r2SCAN meta-GGA gives HP2-SiS2 (space group P21/c) a bulk modulus divided by modulus of rigidity of 1.58, a speed of longitudinal sound waves of 4.47 km s⁻¹, a transverse elastic wave velocity v$_{t}$ of 2.62 km s⁻¹, an average speed of sound of 2.91 km s⁻¹, a θ$_{Debye}$ of 305 K and a κ$_{min}$ of 0.67 W/(m K). r2SCAN meta-GGA gives YSc$_{5}$N$_{6}$ (space group C2/m, No. 12) a mass-specific isochoric heat capacity at 298 K of 0.580 J/g·K. SG4 gives NbRh$_{2}$ (space group Fd$\bar{3}$m, No. 227) (remark: without LO-TO splitting) a highest Γ-point phonon frequency of 360 cm-1. r2SCAN meta-GGA gives Sr$_{6}$In$_{2}$O (space group Fm$\bar{3}$m, No. 225) ([111] axis strained uniaxially by -0.5%) an average volume per atom of 34 Å^3/atom. HSE06 hybrid DFT gives Cu2InGaTe4 (space group I-4) a computed band gap E$_{g}$ of 1.2 eV. As measured, Cu2InGaTe4 (alloy, I-42d) has a band gap of 1.27 eV (film, optical absorption). r2SCAN meta-GGA predicts that Ca$_{3}$Ag$_{2}$Sn$_{4}$ (space group C2/m, No. 12) has a bare Drude plasma energy of 3.68 eV, a lowest bare plasma energy over all polarisations of 2.25 eV, a ħω of the lowest plasmon of 12.18 eV, an α$_{s}$ (opaque sample) of 52 %, a visible light transmittance of a 10 nm film of 23 % and a hyperbolic bandwidth of 0.12 eV. DFT (PBEsol) predicts that ordered Zn$_{0.5}$Hg$_{0.5}$Se (space group Cm, No. 8) has a Debye characteristic temperature from elastic data of 193.4 K. HSE06 hybrid DFT predicts that Mn$_{2}$GaGe (space group Fm$\bar{3}$m, No. 225) has a lowest ω$_{opt}$(Γ) (< 0 if imaginary) of 109.8 cm-1. r2SCAN+rVV10 gives Cu$_{3}$P$_{2}$S$_{8}$ (space group P$\bar{3}$m1, No. 164) a N(E$_{F}$) of 0.039 per eV per atom. r2SCAN+rVV10 shifted to the HSE06 gap gives Pb$_{2}$(HF$_{2}$)(PF$_{6}$)F$_{2}$ (space group P$\bar{1}$, No. 2) a principal refractive index at 589 nm (33° from b) of 1.62, a real part of the refractive index at 589 nm with the electric field 56° off the a axis of 1.63 and a real part of the refractive index at 589 nm with the electric field 38° off the a axis of 1.66. r2SCAN meta-GGA gives Pd16Se7 (space group I-43m) a bare Drude plasma energy of 2.01 eV, a ħω of the lowest plasmon of 15.73 eV, a quasi-static Q$_{LSPR}$ (−ε$_{1}$/ε$_{2}$) at 633 nm of 0.10, an α$_{s}$ (opaque sample) of 46 %, a visible light transmittance of a 10 nm film of 35 % and an average interband contribution to Im(ε) in the 800–2500 nm range of 35. r2SCAN+rVV10 predicts that RbK2AlAs2 (rubidium potassium aluminum arsenide) (space group Ibam, no. 72) has an effective mass of electrons of 0.20 m0. r2SCAN meta-GGA predicts that K$_{2}$Re$_{3}$S$_{6}$ (space group C2/c, No. 15) has a m*$_{h}$,b of 0.87 m0, a c-axis hole mass m$_{h}$,c of 1.5 m0 and a m$_{h}$* normal to the bc plane of 7.7 m0. TM gives Co7Sn (space group Fm-3m) an average DOS within approximately ±0.2 eV of the Fermi level of 0.885 states/eV per atom, a spin polarization near E$_{F}$ of -61.65 % and a maximum local spin moment of 1.791 Bohr magnetons. r2SCAN shifted to the HSE06 gap predicts that K3NaPu2O9 (space group P-3m1) has an optical absorption edge at 1 μm⁻¹ (direct transitions only) of 2.87 eV, a computed absorption onset relative to the band gap of 0.02 eV, an optical absorption edge at 10 μm⁻¹ (direct transitions only) of 3.11 eV, an α$_{dir}$(589 nm) of 0.00 per μm and a photovoltaic efficiency limit of a 0.5 μm film from direct optical transitions of 6.1 %. r2SCAN+rVV10 predicts that C$_{12}$H$_{12}$N$_{2}$O$_{2}$S$_{2}$ (space group P2$_{1}$/c, No. 14) has an effective electron mass in the b direction of 6.5 m0, an effective mass of electrons at an angle of 7° to [101] of 19 m0 and an effective mass of electrons at an angle of 9° to [10$\bar{1}$] of 33 m0. r2SCAN meta-GGA predicts that CaAu$_{12}$ (space group I4/mmm, No. 139) (remark: metallic, and in good metals electrons carry most of the heat) has a bulk modulus divided by modulus of rigidity of 6.33, a speed of longitudinal sound waves of 3.06 km s⁻¹, a transverse elastic wave velocity v$_{t}$ of 1.10 km s⁻¹, an average speed of sound of 1.25 km s⁻¹, a θ$_{Debye}$ of 140 K and a κ$_{min}$ of 0.41 W/(m K). LAK predicts that V2MoO8 (space group C2/m) has a computed band gap E$_{g}$ of 0.2 eV. r2SCAN meta-GGA predicts that Th$_{3}$NpN$_{6}$ (space group R$\bar{3}$, No. 148) has a density of states effective mass for electrons of 7.4 m0, a conduction-band effective DOS at room temperature of 5e+20 cm^-3, a ΔE to next CB (same spin) of 0.00 eV, an opposite-spin CB edge relative to the overall CB minimum of 0.03 eV, a hole density-of-states effective mass of 20 m0 and a 300 K effective density of valence-band states N$_{V}$ of 2.3e+21 cm^-3. r2SCAN meta-GGA predicts that CuCd2(PO4)2 (space group P-1) has an rms vibrational amplitude of P in the a direction at 298 K of 0.078 Å, a b-axis RMS displacement of P at 298 K of 0.079 Å, an rms displacement of P along c at 298 K of 0.081 Å, an rms vibrational amplitude of O in the a direction at 298 K of 0.103 Å, a b-axis RMS displacement of O at 298 K of 0.100 Å and an rms displacement of O along c at 298 K of 0.108 Å. r2SCAN+rVV10 gives K$_{2}$Ce$_{2}$InS$_{6}$ (space group C2/m, No. 12) a N(E$_{F}$) of 0.94 per eV per atom. r2SCAN meta-GGA gives NdGeBO$_{5}$ (space group P2$_{1}$/c, No. 14) an optical permittivity ε$_{opt}$ of 3.37, an ε$_{ion}$ of 6.47, a refractive index (RI) of 1.84, a n$_{max}$ − n$_{min}$ of 0.022, a reflectance in the transparent region below the gap of 0.087 and an electronic part of the polarisability (α$_{el}$) of 10.0 Å³ per formula unit. r2SCAN+rVV10 gives Cs2LiAuCl6 (space group I4/mmm) an effective mass of electrons of 3.90 m0. r2SCAN meta-GGA predicts that Pd$_{5}$GaBi (space group P4/mmm, No. 123) has a D(E$_{F}$) with spin-orbit interaction of 0.19 per eV per atom.